Calculations on La2Pd2O5 (P4_2/m, #84) with hybrid DFT (HSE06) yield a net magnetization of 0.00 μB per atom.

With DFT (r2SCAN), we obtain for fct iron platinum (at 300 K) a cutoff frequency for 50% of the phonon heat transport of 63 1/cm and a cutoff frequency for 90% of the phonon heat transport of 144 1/cm.

Calculations on BaSrRh2N2 (P-4m2, #115) with DFT (r2SCAN) yield a volume-normalized absorption cross section of a small nanosphere in water (400–700 nm) of 28 μm²/μm³ and a volume-normalized absorption cross section of a small nanosphere in water (700–1350 nm) of 6.3 μm²/μm³.

Calculations on CsVP2O7 (P21/c) with r²SCAN+U yield an E_hull of 0.0 meV per atom and a D_calc of 3.78 g cm⁻³.

Calculations on O vacancy in KMgP3O9 (P-6c2) (site 12l at 0.07 0.41 0.12) with r²SCAN with HSE06 band edges (remark: further charges may be stable) yield an unpaired-electron count n_unp at a net charge of +2 of 0.00, an unpaired-electron count n_unp at a net charge of +1 of 1 and an unpaired-electron count n_unp at a net charge of 0 of 0.00.

With DFT (r2SCAN), we obtain for Li4Sn (R-3m, #166) a D_calc of 2.71 g cm⁻³, a decomposition energy ΔEd (compound minus competing phases) of 16 meV per atom, a cohesive energy per atom of 2.30 eV/atom and a DOS at the Fermi level of 0.19 per eV per atom.

Calculations on Au vacancy in KAuS5 (Ibam) with r²SCAN with HSE06 band edges (remark: From another starting structure this defect rearranged the whole cell, so a lower form exists, its energies are upper limits, and its levels may be wrong) yield a no-phonon line energy for electron trapping by the defect in charge state 0 of 1.48 eV, a reorganization energy for electron capture by the q = 0 defect of 0.72 eV, a mean phonon energy ħω for electron capture at q = 0 of 17 meV, a lower bound on the Huang–Rhys factor S for electron capture in charge state 0 of 43.0, a classical NMP barrier (e⁻ capture, initial charge state 0) of 0.20 eV and an emission peak energy for radiative electron capture in charge state 0 of 0.76 eV.

With DFT (r2SCAN), we obtain for HfSe4 (P4/mcc) an atomic volume of 24.9 Å3/atom.

Calculations on Ba4Nb2WO12 (R3m, #160) with DFT (r2SCAN) yield a D_calc of 6.78 g cm⁻³, a decomposition energy ΔEd (compound minus competing phases) of -2 meV per atom and a cohesive energy per atom of 6.42 eV/atom.

Calculations on BaCa3Ni2 (C2/m) with r²SCAN+rVV10 yield a N_5d(EF) of Ba in states/(eV·Ba atom) of 0.75, a N_3d(EF) of Ca in states/(eV·Ca atom) of 0.38 and a N_3d(EF) of Ni in states/(eV·Ni atom) of 0.50.

Calculations on Mg2AuGa (P21/m) with DFT (r2SCAN) yield a bare intraband plasma frequency ħω_p of 6.49 eV, a minimum principal-axis bare plasma energy ħω_p,min of 5.15 eV, a first (lowest) plasmon energy of 12.99 eV, a localised surface plasmon Q factor (−ε1/ε2) for 633 nm light of 0.45, a solar absorptance of an opaque sample of 28 % and a daylight transmittance of a 10 nm film of 22 %.

With r²SCAN+rVV10, we obtain for hafnium(IV) bromide (P2/c, #13) an E_hull of 0.0 meV per atom, a cohesive energy per atom of 4.09 eV/atom, a D_calc of 5.21 g cm⁻³ and a heat of formation with spin-orbit effects included of -1.566 eV/atom. In experiments on HfBr4 (Pa-3), the cohesive energy is 3.92 eV per atom (heats of formation) and the formation enthalpy is -1.591 eV/atom (298.15 K). In experiments on HfBr4 (cubic, Pa-3), the density is 4.9 g/cm³.

With DFT (r2SCAN), we obtain for Ca3In2Si4 (C2/m, #12) a single-crystal elastic constant C46 of 8.1 GPa.

With DFT (r2SCAN), we obtain for Ba2Au4In3Ga (P-4m2, #115) an atomic volume of 25.6 Å3/atom.

Calculations on Cs(HF)(H2PO4) (Pbca, #61) with DFT (r2SCAN) yield an enthalpy of formation of -1.93 eV/atom.

Calculations on Sc4ZrP5 (Immm, #71) with DFT (r2SCAN) yield a 3d orbital population per Sc atom (occupied states) of 1.8, a 4d orbital population per Zr atom (occupied states) of 2.9, a 3p orbital population per P atom (occupied states) of 4.0 and a barycentre of the filled part of the P 3p band referenced to the Fermi energy of -3.16 eV.

Calculations on TaWPd2 (P4mm) with PET-MAD-S 1.6 (machine-learned potential) yield a lowest optical-branch frequency at the BZ center (negative for an imaginary mode) of 121.2 1/cm.

With hybrid DFT (HSE06), we obtain for antiferrodistortive strontium titanium trioxide (+1.5% biaxial strain in the (110) plane) an atomic volume of 12.1 Å3/atom. Experiment gives unstrained SrTiO3 (I4/mcm) a volume of 11.84 Å³/atom (diffraction).

Calculations on a (001)-oriented surface of wadsleyite (dimagnesium silicate) with band alignment in G0W0 (on r²SCAN's bands) (remark: about 0.3 eV less on a face of like energy) yield an ionisation energy of the most stable surface (G₀W₀) of 9.41 eV and an electron affinity χ of the lowest-energy surface from G_0W_0 of 1.01 eV.

Calculations on the (001) surface of Li3Ba2TaN4 (C2/c) (ending in Li over BaN) with DFT (r2SCAN) yield a change in distance of the outermost Li atoms from the slab midplane on relaxation of -0.24 angstrom.

Calculations on a (100)-oriented surface of CaY3Sb4S12 (Pm, #6) with r²SCAN+rVV10 yield a γ_surf of 0.54 J/m^2.

Calculations on Ca2PI (R-3m) with r²SCAN+rVV10 shifted to the HSE06 gap yield an ordinary refractive index at 589 nm of 2.57 and an index of refraction for c-polarized light (589 nm) of 2.52.

With r²SCAN+rVV10, we obtain for cubic ZrC(100) grown on cubic PrHg(100) an ideal work of separation of 2.18 J/m^2, a d_min (film–substrate) of 2.60 angstrom and an interfacial contact potential of 0.92 eV.

With hybrid DFT (HSE06), we obtain for Zn2Mn9O13 (P-1) a size of the largest magnetic moment inside any manganese atomic sphere of 4.07 μB.